First-principles data

[r2SCAN] TiO2 (space group Fd-3m): volume = 12.2 Å³/atom [observed: TiO2 (P42/mnm): volume = 10.39 Å³/atom (300 K, diffraction)]
[PBEsol] rhombohedral Ba2N (dibarium nitride) (space group R-3m, rhombohedral), +3% biaxial strain in the (0001) plane, other dimensions held (remark: without LO-TO splitting): maximum zone-center phonon frequency (no LO-TO splitting) = 301 cm^-1